DFT results

Crystal & Space group & Method & Result & experiment \\
\hline
cubic strontium calcium iridium oxide (Sr$_{2}$CaIrO$_{6}$) & Fm$\bar{3}$m & HSE06 & calculated direct gap E$_{g}$^dir 1.77 eV & - \\
tetragonal tellurium(IV) oxide & P4$_{1}$2$_{1}$2 & HSE06 & calculated direct gap E$_{g}$^dir 3.53 eV & TeO2 (alpha-TeO2 (paratellurite), P41212): smallest direct gap 3.79 eV (powder, diffuse reflectance spectroscopy) \\
stannite copper cadmium germanium sulfide & - & HSE06 & calculated direct gap E$_{g}$^dir 1.60 eV; calculated SOC-corrected band gap 1.58 eV & Cu2CdGeS4 (orthorhombic, Pmn21): band gap 2.05 eV; Cu2CdGeS4 (wurtz-stannite, Pmn21): band gap 2.0 eV (300 K, average or recommended value) \\
triclinic CrNpO$_{4}$(OH)$_{2}$ & P$\bar{1}$ & HSE06 & calculated direct gap E$_{g}$^dir 1.94 eV & - \\
triclinic C$_{13}$H$_{17}$ClN$_{2}$O$_{3}$S & P$\bar{1}$ & HSE06 & calculated direct gap E$_{g}$^dir 3.15 eV; calculated SOC-corrected band gap 3.11 eV & - \\
tetragonal Sc$_{3}$TiRh$_{4}$AsTe$_{3}$ & P$\bar{4}$2m & r2SCAN & calculated direct gap E$_{g}$^dir 0.98 eV & - \\
LiCdInBr4 & P21/m & r2SCAN+rVV10 & calculated direct gap E$_{g}$^dir 3.06 eV & - \\
cubic silver monobromide & F$\bar{4}$3m & HSE06 & calculated direct gap E$_{g}$^dir 2.43 eV & AgBr (phase not stated): smallest direct gap 4.44 eV (4.2 K, exciton peak plus binding energy, optical absorption) \\